DFT results

compound & space group & system & method & ρ(300 K) [micro-ohm cm] & expt. \\
\hline
Hf2WCN2 & P3m1 & - & DFT-PBEsol & 47.1 & - \\
Sc3GaN & Pm-3m & - & DFT-r2SCAN & 22.1 & - \\
gamma-TiAl & P4/mmm & at 10 gigapascals & DFT-PBEsol & 17.2 & TiAl (phase not stated) at ambient pressure: resistivity = 48.5 μΩ cm (fused sample) \\
δ-Ni$_{2}$Al$_{3}$ & - & - & DFT-PBEsol & 5.2 & - \\
CaCu$_{5}$ & P6/mmm & - & DFT-PBEsol & 5.6 & - \\
ThRh2Ge2 & I4/mmm & - & DFT-PBEsol & 28.4 & - \\
RuOsAu$_{3}$Al$_{3}$ & P4mm & - & DFT-r2SCAN & 10.4 & - \\
B2 CoAl & Pm-3m & +1.5% uniaxial strain along [110] & DFT-PBEsol & 4.0 & unstrained CoAl (Pm-3m): resistivity = 14 μΩ cm (295 K) \\
TiMo3 & P2/m & on the lattice of WMo3 & DFT-PBEsol & 11.2 & - \\
fcc Al & - & at 12 gigapascals & DFT-PBEsol & 1.6 & Al (Fm-3m) at ambient pressure: resistivity = 2.655 μΩ cm (293 K, 99.96% pure) \\
fcc Li & - & +3.6% biaxial strain parallel to (110), zero out-of-plane strain & DFT-PBEsol & 9.1 & unstrained Li (Im-3m): resistivity = 8.55 μΩ cm (DC) \\
NbSiAs & P4/nmm & at 4 gigapascals & DFT-PBEsol & 33.2 & NbSiAs (P4/nmm) at ambient pressure: resistivity = 410 μΩ cm (300 K) \\
Rb & Im-3m & at 4.5 gigapascals & DFT-r2SCAN & 9.6 & Rb (bcc, Im-3m) at ambient pressure: resistivity = 13.1 μΩ cm (298 K) \\
PtZnAl & F-43m & - & DFT-PBEsol & 7.6 & - \\
fcc Ir & - & - & DFT-r2SCAN & 4.7 & resistivity = 4.71 μΩ cm (wrought metal) \\
rutile IrO$_{2}$ & - & under biaxial strain of +2.4% in the (001) plane & DFT-r2SCAN & 10.3 & unstrained IrO2 (rutile, P42/mnm): resistivity = 49 μΩ cm (300 K) \\